Calculated properties

RuFeTiGe [F4̄3m, #216] / r2SCAN meta-GGA / frequency ω of the strongest infrared-active mode: 267 cm-1 / highest infrared intensity among the vibrational modes: 3041 km/mol / combined IR intensity of all vibrational modes: 4992 km/mol / largest ω_LO among the polar modes: 350 cm-1
Cu₄Ni₃Co₃ [P3m1, #156] / MACE-MPA-0 (machine-learned potential) / modulus of rigidity (Hill average): 70.35 GPa / polycrystalline Young's modulus (Hill): 185.1 GPa / single-crystal elastic constant C11: 282.7 GPa / single-crystal elastic constant C12: 139.4 GPa / single-crystal elastic constant C13: 88.22 GPa / single-crystal elastic constant C33: 307.1 GPa
GdCsPo₂ [R3̄m, #166] / r²SCAN+rVV10 / mean atoms-in-molecules (AIM) basin volume for Cs: 41.0 Å^3 / mean atoms-in-molecules (AIM) basin volume for Gd: 20.1 Å^3 / mean atoms-in-molecules (AIM) basin volume for Po: 53.5 Å^3
Sn₂CaSe₃ [Immm, #71] / r²SCAN+SOC (remark: The undoped crystal's own electrons and holes change the coefficient by 10 μV/K or more up to 10¹⁹ per cm³ at 900 K, and the second set's often at heavier doping and lower temperature too. Those values hang on the gap, and on giving electrons and holes the same relaxation time. r2SCAN usually makes a gap too narrow. HSE06 gives these bands a gap of 0.72 eV) / σ_c/τ (undoped, 300 K): 1.6e-05 ×10¹⁸ per Ω m s / σ_c/τ (undoped, 600 K): 0.011 ×10¹⁸ per Ω m s / σ_c/τ (undoped, 900 K): 0.12 ×10¹⁸ per Ω m s
PuAuO₅ [P1̄, #2] / r2SCAN meta-GGA / shortest Au–O distance: 1.96 angstrom / shortest Pu–O distance: 1.96 angstrom
WZnSi2 [I-4m2] / DFT-LDA / V/N: 13.4 Å^3/atom
PtH14C10O4 [P-1] / r²SCAN+rVV10 / hull distance: 189 meV/atom / cohesive energy: 4.71 eV atom⁻¹ / crystallographic density D_x: 2.51 g/cm³ / formation energy with SOC: -0.317 eV atom⁻¹; vs measured: formation enthalpy = -686.9 kJ/mol (298.15 K, solution reaction calorimetry)
AlAcH₆ [R3̄m, #166] / r2SCAN meta-GGA / Ac 6d orbital occupancy per atom: 1.8 / DOS-weighted average of E − E_VBM over occupied Ac 6d states: -2.60 eV / Ac 5f orbital occupancy per atom: 0.5 / DOS-weighted average of E − E_VBM over occupied Ac 5f states: -1.69 eV / Al 3p orbital occupancy per atom: 1.8 / DOS-weighted average of E − E_VBM over occupied Al 3p states: -2.99 eV
Cs2ZrF6 [P-3m1], F vacancy, in the growth that favours it most / r²SCAN with HSE06 band edges / formation energy ΔE_f with the Fermi level at the center of the bandgap: -1.35 eV
Zr₃PbC₂Bi [P2/m, #10] / r2SCAN meta-GGA / net magnetization: 0.00 μB/atom
Al₂Zn₂PrLi [Cmmm, #65] / phonons alone in r²SCAN, at 300 K / electron MFP at 300 K from r²SCAN: 8.8 nm
RhSbS [Pmn2₁, #31], +0.75% uniaxial strain along [100] / r2SCAN meta-GGA / E(ε) − E(0): 0.427 meV/atom / uniaxial stress σ (positive in tension): 1.024 GPa